First-principles data

We ran r²SCAN on Cu2C5NH4SBr [Pc, No. 7] (remark: without LO-TO splitting) and found that its highest Γ-point phonon frequency is 3186 cm-1.
When MnTe (F-43m) is measured, the highest zone-centre phonon is 190 cm⁻¹ (film, 17 K, Raman scattering). We ran PBEsol+U on α-MnTe [P63/mmc, No. 194] (remark: without LO-TO splitting) and found that its highest Γ-point phonon frequency is 191 cm-1.